Laboratory data

formula & method & unit cell volume [Å³] \\
\hline
SiO2 (C2/m, Z = 24, diffraction) & experiment & 1470 \\
ScCl (R-3m, hexagonal axes, 12 atoms per cell, single crystal, X-ray diffraction) & experiment & 279 \\
Mo3Ge (β-W type, Pm-3n, Z = 2) & experiment & 120 \\
La3S4 (I-43d, Z = 4, single crystal, 300 K) & experiment & 664 \\
CaCu5 (Zn5Ca type, P6/mmm, 6 atoms per cell) & experiment & 91.9 \\
Na5SnP3 (P21/c, Z = 4, diffraction) & experiment & 828.2 \\
Pr3InN (Pm-3m, Z = 1, diffraction) & experiment & 125.7 \\
C6H3OS (P21/c, Z = 4, 95 K, diffraction) & experiment & 495.4 \\
C5H9 (P21/c, 56 atoms per cell, 150 K, diffraction) & experiment & 485.5 \\
Rb2Sb4S7 (P21/c, 26 atoms per cell, diffraction) & experiment & 738.1 \\
Mg2TiO4 (Fd-3m, 56 atoms per cell) & experiment & 596.9 \\
CsCl (Fm-3m, 8 atoms per cell, diffraction) & experiment & 345.9 \\
GdNi5 (P6/mmm, 6 atoms per cell, diffraction) & experiment & 82.55 \\
CaMoO4 (scheelite, I41/a, Z = 4, 303 K, X-ray powder diffraction) & experiment & 312.4 \\
Tb4Ga12Fe (Im-3m, 34 atoms per cell, 298 K, diffraction) & experiment & 627.4 \\
EuCuSeO (P4/nmm, 8 atoms per cell) & experiment & 135 \\
AmO2 (cubic, Fm-3m, 12 atoms per cell) & experiment & 155.2 \\
GaP (sphalerite, F-43m, 8 atoms per cell, X-ray diffraction) & experiment & 160.6 \\
Tl (hcp, P63/mmc, 2 atoms per cell, phase stable below 230 C) & experiment & 56.9 \\
Mg3TeO6 (rhombohedral Mg3TeO6 type, R-3, hexagonal axes, 60 atoms per cell, X-ray diffraction) & experiment & 660.3 \\
CoGa2O4 (alloy, Fd-3m, 56 atoms per cell) & experiment & 577 \\
Ca31Sn20 (I4/mcm, 204 atoms per cell, diffraction) & experiment & 6292 \\
Pr5Ir4Sn10 (Sc5Co4Si10 type, P4/mbm, Z = 2) & experiment & 907 \\
Sr2GaSbO6 (cubic, Fm-3m, 40 atoms per cell) & experiment & 491.5 \\
C18H10BrFNNiS10 (P1, 42 atoms per cell, 296 K, diffraction) & experiment & 624.9 \\
LiMoN2 (R3m, hexagonal axes, 12 atoms per cell, powder, neutron diffraction) & experiment & 112.5 \\
Ce3Zn22 (I41/amd, 100 atoms per cell, diffraction) & experiment & 1705 \\
NdSi2Ru2 (I4/mmm, 10 atoms per cell, diffraction) & experiment & 168.6 \\
Na4Sc2Si4O13 (Pna21, 92 atoms per cell, diffraction) & experiment & 1086 \\
BaCdSbF (P4/nmm, 8 atoms per cell, 200 K, diffraction) & experiment & 204.2 \\
H2SO4 (C2/c, Z = 4, diffraction) & experiment & 312.3 \\
Cs2NaGdBr6 (Fm-3m, Z = 4, powder X-ray diffraction) & experiment & 1461 \\